Computed values

VW₆O₁₂ (space group R3, no. 146), temperature: 300, grain: 50 / DFT (r2SCAN) (remark: without scattering by spins) / lattice thermal conductivity in its best direction at 300 K by the Boltzmann equation in r2SCAN: 20.32 W/(m K) / mean lattice thermal conductivity with one isotope of each element at 300 K by the Boltzmann equation in r2SCAN: 14.25 W/(m K) / lattice thermal conductivity along a at 300 K by the Boltzmann equation in r2SCAN: 11.14 W/(m K) / lattice thermal conductivity along b at 300 K by the Boltzmann equation in r2SCAN: 11.14 W/(m K) / lattice thermal conductivity along c at 300 K by the Boltzmann equation in r2SCAN: 20.32 W/(m K)
cadmium telluride (space group P6₄22, no. 181) / r²SCAN+rVV10 / lattice thermal conductivity in its best direction at 300 K by the Boltzmann equation in r2SCAN: 1.38 W/(m K)
K₂ZnV₂O₇ (space group P-42₁m, no. 113), temperature: 300 / r²SCAN+rVV10 / lattice thermal conductivity in its best direction at 300 K by the Boltzmann equation in r2SCAN: 1.22 W/(m K) / mean lattice thermal conductivity with one isotope of each element at 300 K by the Boltzmann equation in r2SCAN: 1.04 W/(m K) / share of the heat-carrying phonons' scattering that is by four-phonon collisions at 300 K by the Boltzmann equation in r2SCAN: 21.6 % / free path beyond which half of the heat is carried at 300 K by the Boltzmann equation in r2SCAN: 10.7 nm / lattice thermal conductivity along a at 300 K by the Boltzmann equation in r2SCAN: 1.22 W/(m K) / lattice thermal conductivity along b at 300 K by the Boltzmann equation in r2SCAN: 1.22 W/(m K)
HgZnTe₂ (space group I-42d, no. 122) / DFT (r2SCAN) / lattice thermal conductivity in its best direction at 300 K by the Boltzmann equation in r2SCAN: 1.14 W/(m K)
Mg₂Sn₂As₃P (space group C2, no. 5) / DFT (r2SCAN) / lattice thermal conductivity in its best direction at 300 K by the Boltzmann equation in r2SCAN: 14.17 W/(m K)
YOF (space group P21/m), temperature: 300 / DFT (r2SCAN) / lattice thermal conductivity in its best direction at 300 K by the Boltzmann equation in r2SCAN: 13.25 W/(m K) / mean lattice thermal conductivity with one isotope of each element at 300 K by the Boltzmann equation in r2SCAN: 11.17 W/(m K) / share of the heat-carrying phonons' scattering that is by four-phonon collisions at 300 K by the Boltzmann equation in r2SCAN: 4.0 % / free path beyond which half of the heat is carried at 300 K by the Boltzmann equation in r2SCAN: 35.5 nm / lattice thermal conductivity along a at 300 K by the Boltzmann equation in r2SCAN: 8.75 W/(m K) / lattice thermal conductivity along b at 300 K by the Boltzmann equation in r2SCAN: 13.25 W/(m K)
AuAlGeTe₄ (space group I-4, no. 82), temperature: 300 / r²SCAN+rVV10 / lattice thermal conductivity in its best direction at 300 K by the Boltzmann equation in r2SCAN: 1.38 W/(m K) / mean lattice thermal conductivity with one isotope of each element at 300 K by the Boltzmann equation in r2SCAN: 1.35 W/(m K) / share of the heat-carrying phonons' scattering that is by four-phonon collisions at 300 K by the Boltzmann equation in r2SCAN: 14.8 % / free path beyond which half of the heat is carried at 300 K by the Boltzmann equation in r2SCAN: 55.4 nm / lattice thermal conductivity along a at 300 K by the Boltzmann equation in r2SCAN: 1.38 W/(m K) / lattice thermal conductivity along b at 300 K by the Boltzmann equation in r2SCAN: 1.38 W/(m K)
CsNaCaI3Br (space group Pnma), temperature: 300 / DFT (r2SCAN) / lattice thermal conductivity in its best direction at 300 K by the Boltzmann equation in r2SCAN: 0.59 W/(m K) / mean lattice thermal conductivity with one isotope of each element at 300 K by the Boltzmann equation in r2SCAN: 0.36 W/(m K) / share of the heat-carrying phonons' scattering that is by four-phonon collisions at 300 K by the Boltzmann equation in r2SCAN: 21.0 % / free path beyond which half of the heat is carried at 300 K by the Boltzmann equation in r2SCAN: 4.5 nm / lattice thermal conductivity along a at 300 K by the Boltzmann equation in r2SCAN: 0.30 W/(m K) / lattice thermal conductivity along b at 300 K by the Boltzmann equation in r2SCAN: 0.59 W/(m K)
MgAl₂GeN₄ (space group I-42m, no. 121) / DFT (r2SCAN) / lattice thermal conductivity in its best direction at 300 K by the Boltzmann equation in r2SCAN: 93.58 W/(m K) / rise in the lattice thermal conductivity in r2SCAN at 300 K with one isotope of each element: 13.34 %
Mg₂CdZn₂S₅ (space group I-4m2, no. 119) / DFT (r2SCAN) / lattice thermal conductivity in its best direction at 300 K by the Boltzmann equation in r2SCAN: 10.64 W/(m K)
BeAlAsTe (space group P3m1), temperature: 300 / DFT (r2SCAN) / lattice thermal conductivity in its best direction at 300 K by the Boltzmann equation in r2SCAN: 55.91 W/(m K) / mean lattice thermal conductivity with one isotope of each element at 300 K by the Boltzmann equation in r2SCAN: 56.86 W/(m K) / share of the heat-carrying phonons' scattering that is by four-phonon collisions at 300 K by the Boltzmann equation in r2SCAN: 10.8 % / free path beyond which half of the heat is carried at 300 K by the Boltzmann equation in r2SCAN: 178.6 nm / lattice thermal conductivity along a at 300 K by the Boltzmann equation in r2SCAN: 55.91 W/(m K) / lattice thermal conductivity along b at 300 K by the Boltzmann equation in r2SCAN: 55.91 W/(m K)
Pd₃SnO₈ (space group P2, no. 3) / DFT (r2SCAN) / lattice thermal conductivity in its best direction at 300 K by the Boltzmann equation in r2SCAN: 29.40 W/(m K)
Zn₅Se₄S (space group R3m, no. 160) / DFT (r2SCAN) / lattice thermal conductivity in its best direction at 300 K by the Boltzmann equation in r2SCAN: 15.57 W/(m K)
Rb2NiF6 (space group Fm-3m) / DFT (r2SCAN) / lattice thermal conductivity in its best direction at 300 K by the Boltzmann equation in r2SCAN: 1.40 W/(m K)
MgZnS2 (space group P-4m2) / r²SCAN+rVV10 / lattice thermal conductivity in its best direction at 300 K by the Boltzmann equation in r2SCAN: 19.18 W/(m K)
CsSiAsTe (space group P63mc), temperature: 300 / DFT (r2SCAN) / lattice thermal conductivity in its best direction at 300 K by the Boltzmann equation in r2SCAN: 1.84 W/(m K) / mean lattice thermal conductivity with one isotope of each element at 300 K by the Boltzmann equation in r2SCAN: 0.89 W/(m K) / share of the heat-carrying phonons' scattering that is by four-phonon collisions at 300 K by the Boltzmann equation in r2SCAN: 11.0 % / free path beyond which half of the heat is carried at 300 K by the Boltzmann equation in r2SCAN: 10.1 nm / lattice thermal conductivity along a at 300 K by the Boltzmann equation in r2SCAN: 0.34 W/(m K) / lattice thermal conductivity along b at 300 K by the Boltzmann equation in r2SCAN: 0.34 W/(m K)
MgZnSb₄ (space group Pc, no. 7), temperature: 300 / DFT (r2SCAN) / lattice thermal conductivity in its best direction at 300 K by the Boltzmann equation in r2SCAN: 5.25 W/(m K) / mean lattice thermal conductivity with one isotope of each element at 300 K by the Boltzmann equation in r2SCAN: 4.60 W/(m K) / share of the heat-carrying phonons' scattering that is by four-phonon collisions at 300 K by the Boltzmann equation in r2SCAN: 11.3 % / free path beyond which half of the heat is carried at 300 K by the Boltzmann equation in r2SCAN: 167.0 nm / lattice thermal conductivity along a at 300 K by the Boltzmann equation in r2SCAN: 5.25 W/(m K) / lattice thermal conductivity along b at 300 K by the Boltzmann equation in r2SCAN: 4.43 W/(m K)
ScInS₃ (space group I4₁/amd, no. 141), temperature: 300, grain: 50 / DFT (r2SCAN) / lattice thermal conductivity in its best direction at 300 K by the Boltzmann equation in r2SCAN: 3.93 W/(m K) / mean lattice thermal conductivity with one isotope of each element at 300 K by the Boltzmann equation in r2SCAN: 3.71 W/(m K) / share of the heat-carrying phonons' scattering that is by four-phonon collisions at 300 K by the Boltzmann equation in r2SCAN: 6.4 % / free path beyond which half of the heat is carried at 300 K by the Boltzmann equation in r2SCAN: 122.8 nm / lattice thermal conductivity along a at 300 K by the Boltzmann equation in r2SCAN: 3.93 W/(m K) / lattice thermal conductivity along b at 300 K by the Boltzmann equation in r2SCAN: 3.93 W/(m K)
thortveitite (Sc2Si2O7) (space group C2/m), temperature: 300 / DFT (r2SCAN) / lattice thermal conductivity in its best direction at 300 K by the Boltzmann equation in r2SCAN: 11.36 W/(m K) / mean lattice thermal conductivity with one isotope of each element at 300 K by the Boltzmann equation in r2SCAN: 10.06 W/(m K) / share of the heat-carrying phonons' scattering that is by four-phonon collisions at 300 K by the Boltzmann equation in r2SCAN: 14.3 % / free path beyond which half of the heat is carried at 300 K by the Boltzmann equation in r2SCAN: 43.3 nm / lattice thermal conductivity along a at 300 K by the Boltzmann equation in r2SCAN: 9.94 W/(m K) / lattice thermal conductivity along b at 300 K by the Boltzmann equation in r2SCAN: 8.83 W/(m K) [experiment: thermal conductivity = 9.3 W/(m K) (polycrystal, 295 K, steady-state thermoreflectance)]
CuIn3Se5 (space group P1) / r²SCAN+rVV10 / lattice thermal conductivity in its best direction at 300 K by the Boltzmann equation in r2SCAN: 3.62 W/(m K)
Cu₂SiS₃ (space group Cmc2₁, no. 36) / DFT (r2SCAN) / lattice thermal conductivity in its best direction at 300 K by the Boltzmann equation in r2SCAN: 5.88 W/(m K)
Y₂HfO₅ (space group Cmcm, no. 63) / DFT (r2SCAN) / lattice thermal conductivity in its best direction at 300 K by the Boltzmann equation in r2SCAN: 11.71 W/(m K) / ratio of the lattice thermal conductivity to the linear expansion at 300 K in r2SCAN: 2.41 MW/m
SrCaYInTe₄ (space group P2/m, no. 10), temperature: 300 / DFT (r2SCAN) / lattice thermal conductivity in its best direction at 300 K by the Boltzmann equation in r2SCAN: 2.04 W/(m K) / mean lattice thermal conductivity with one isotope of each element at 300 K by the Boltzmann equation in r2SCAN: 1.87 W/(m K) / share of the heat-carrying phonons' scattering that is by four-phonon collisions in r2SCAN at 300 K: 18 % / free path beyond which half of the heat is carried at 300 K by the Boltzmann equation in r2SCAN: 16.3 nm / lattice thermal conductivity along a at 300 K by the Boltzmann equation in r2SCAN: 1.87 W/(m K) / lattice thermal conductivity along b at 300 K by the Boltzmann equation in r2SCAN: 2.04 W/(m K)